| Compound | Space group | System | Method | Remark | Result | experimental value |
|---|---|---|---|---|---|---|
| Cs3IrO4 | I4/mmm | - | DFT (r2SCAN) | - | bulk elastic modulus 34 GPa | - |
| BaAl2Si2 | I4/mmm | - | DFT (r2SCAN) | - | color coordinate L* 79; CIELAB a* 0.00; CIE b* 0.00; chroma C* 1 | - |
| TaNb3Ni2 | Fmm2 | - | DFT (r2SCAN) | - | reflectivity for light of wavelength 450 nm 55 %; reflectivity for light of wavelength 550 nm 59 %; reflectivity for light of wavelength 633 nm 63 %; reflectivity for light of wavelength 650 nm 63 % | - |
| wurtzite beryllium selenide | - | biaxially strained by +3% in the (11-20) plane | DFT (r2SCAN) | - | (11-20) out-of-plane strain -1.225 % | - |
| Na2HfS3 | C2/m | - | r2SCAN shifted to the HSE06 gap | - | refractive index at 589 nm normal to the ab plane 2.37; b-axis refractive index at 589 nm 2.52; n_a(589 nm) 2.54 | - |
| film of Mo3Si(110) on Zr(0001) | - | - | r2SCAN+rVV10 | - | work of separation per unit area 4.51 J m⁻²; shortest interatomic distance across the interface 2.54 angstrom; junction contact potential -0.32 eV | - |
| K2ZrTe3O12 | R-3m | - | r2SCAN+SOC | - | SOC-induced valence-band spin splitting 0.00 meV; valence-band linear Rashba/Dresselhaus spin-splitting coefficient 0.00 eV Å; spin-orbit-induced spin splitting in the conduction band 0.00 meV; spin-splitting parameter α of the conduction band 0.00 eV Å | - |
| Zr2RuPdSb2 | I-42d | holes | HSE06+SOC | - | max. power factor/τ (T = 300 K) 22 ×10¹⁰ W/(m K² s); max. power factor/τ (T = 600 K) 61 ×10¹⁰ W/(m K² s); max. power factor/τ (T = 900 K) 90 ×10¹⁰ W/(m K² s) | - |
| CrFe2Ir | I4/mmm | - | DFT (r2SCAN) | metallic, and in good metals electrons carry most of the heat | Pugh ratio (K/G) 2.19; longitudinal elastic wave velocity (v_l) 4.99 km/s; transverse sound velocity 2.66 km/s; Debye velocity 2.97 km/s; characteristic Debye temperature Θ 376 K; minimum lattice thermal conductivity 1.0 W/m-K | - |
| YGG (yttrium gallium garnet) | - | - | r2SCAN for the defects, against the other code's G0W0 band edges | - | p-type doping limit above the G0W0 VBM 1.61 eV; depth of the n-type pinning level below the G₀W₀ quasiparticle CBM 0.15 eV | - |
| MnFeAl | P4/nmm | - | DFT (r2SCAN) | - | Mn-site V_zz -1.72 ×10²¹ V/m²; EFG asymmetry parameter η at the Mn site 0.00; magnitude of the Mn quadrupole coupling constant 13.7 MHz; highest NQR transition frequency for Mn 4.12 MHz; Fe-site V_zz 1.35 ×10²¹ V/m²; EFG asymmetry parameter η at the Fe site 0.00 | - |
| RhGe4P4 | P1 | - | DFT (r2SCAN) | - | color coordinate L* 71; CIELAB a* -5; CIE b* -4; chroma C* 7 | - |
| ceria (cerium(IV) oxide) | - | - | optB88-vdW | - | isotropic shear modulus 73.5 GPa; polycrystalline elastic modulus E 194 GPa; isotropic Poisson ratio ν 0.318; elastic tensor component C11 333 GPa; elastic tensor component C12 100 GPa; elastic tensor component C13 100 GPa | shear modulus = 82.7 GPa (cubic fluorite, ceramic, ultrasonic shear sound speed and XRD density), Young's modulus = 215 GPa (polycrystal, nanoindentation), Poisson's ratio = 0.3 (fluorite), C11 = 403 GPa (Brillouin scattering), C12 = 105 GPa (fluorite, single crystal, 298 K) |
| Ti5Ta5Nb2 | P-1 | - | DFT (r2SCAN) | - | mean Bader effective charge Q_B of Ti 0.83 e; mean Bader effective charge Q_B of Ta -0.69 e; mean Bader effective charge Q_B of Nb -0.36 e | - |
| BaSrTi2O6 | R3m | - | SevenNet-l3i5 (machine-learned potential) | - | bulk elastic modulus 106 GPa | - |
| Mg3NF3(100) with a MnPt(001) overlayer | - | - | r2SCAN+rVV10 with HSE06 band edges | this method failed a lab check: a barrier's change between two metals on one substrate | φ_Bn 2.95 eV; φ_Bp 2.54 eV | - |
| LuCuO2 | R-3m | - | DFT (PBEsol) | doubtful | directional harmonic mean hole mass ⟨1/m_h*⟩⁻¹ 1.382 mₑ | - |
| Sb2Te2Se | R3m | - | r2SCAN+SOC | The undoped crystal's own electrons and holes change the coefficient by 10 μV/K or more up to 10¹⁸ per cm³ at 300 K, up to 10¹⁹ at 600 K and up to 10²⁰ at 900 K, and the second set's often at heavier doping and lower temperature too. Those values hang on the gap, and on giving electrons and holes the same relaxation time. r2SCAN usually makes a gap too narrow. HSE06 gives these bands a gap of 0.28 eV | ratio of a-axis electrical conductivity to relaxation time at 600 K without doping 0.89 ×10¹⁸ per Ω m s; ratio of a-axis electrical conductivity to relaxation time at 900 K without doping 3.4 ×10¹⁸ per Ω m s; undoped conductivity σ along lattice vector c divided by scattering time τ at 600 K 0.28 ×10¹⁸ per Ω m s; undoped conductivity σ along lattice vector c divided by scattering time τ at 900 K 1.3 ×10¹⁸ per Ω m s | - |
| MgZr4Se8 | C2/m | - | DFT (r2SCAN) | - | shortest Zr–Se bond length 2.66 angstrom; shortest Mg–Se bond length 2.72 angstrom | - |
| HfIrSi | Pnma | - | DFT (r2SCAN) | metallic, and in good metals electrons carry most of the heat | Pugh ratio (K/G) 1.84; longitudinal elastic wave velocity (v_l) 5.28 km/s; transverse sound velocity 2.97 km/s; Debye velocity 3.30 km/s; characteristic Debye temperature Θ 393 K; minimum lattice thermal conductivity 1.0 W/m-K | Debye temperature = 325 K (polycrystal, calorimetric, T³ term of the normal-state heat capacity below 5 K) |
| BaAg2O2 | I41/amd | - | DFT (PBEsol) | - | lowest optical phonon frequency at Γ (imaginary shown as negative) 31.61 cm⁻¹ | - |
| Ti7WN8 | Fm-3m | - | DFT (r2SCAN) | - | crystallographic density D_x 6.86 g cm⁻³; cohesive energy E_c 6.65 eV/atom; DOS at the Fermi level 0.41 per eV per atom | - |
| Zn2O(CO3) | Cmcm | - | r2SCAN+rVV10 | - | V/N 10.4 A^3/atom | - |
| MgGa3Al2 | Cmmm | - | DFT (r2SCAN) | - | magnitude of the Al quadrupole coupling constant 1.03 MHz; highest NQR transition frequency for Al 0.273 MHz | - |
| ScPdAgIn | F-43m | - | DFT (r2SCAN) | - | bulk elastic modulus 113 GPa | - |
| YZn2Ge | P4/mmm | - | DFT (r2SCAN) | - | ħω_p 6.20 eV; root mean square (RMS) electron velocity on the Fermi surface 10.2 ×10⁵ m/s; resistivity–mean free path product (ρλ) 13.4 ×10⁻¹⁶ Ω m²; lowest plasma frequency ω_p 5.91 eV; largest principal value of ω_p 6.34 eV; resistivity–mean free path product along the best axis 12.8 ×10⁻¹⁶ Ω m² | - |
| LaAg(SeO4)2 | P-3m1 | - | DFT (r2SCAN) | - | formation enthalpy -1.33 eV/atom | - |
| NaTlFe2Br8 | C2/m | - | r2SCAN+U+rVV10 | - | energy above the convex hull 42 meV atom⁻¹; crystallographic density D_x 4.06 g cm⁻³; E_form (SOC) -0.852 eV/atom | - |
| CuInHfS3 | P21/m | - | DFT (r2SCAN) | - | average volume of copper atoms by Bader partitioning 12.1 Å³; average volume of indium atoms by Bader partitioning 27.9 Å³; average volume of hafnium atoms by Bader partitioning 12.2 Å³; average volume of sulfur atoms by Bader partitioning 26.3 Å³ | - |
| KCuPd2F8 | P-1 | - | r2SCAN shifted to the HSE06 gap | - | refractive index for 589 nm light polarised at an angle of 46° to the a-axis 0.78; refractive index at 589 nm for light polarized at 41° to b 1.91; refractive index at 589 nm at 4° to the c axis 2.68 | - |
| MgTiNi4 | F-43m | - | SevenNet-l3i5 (machine-learned potential) | - | bulk elastic modulus 180 GPa | - |
| MnAu14Ga | Amm2 | - | DFT (r2SCAN) | - | calculated band gap 0.00 eV | - |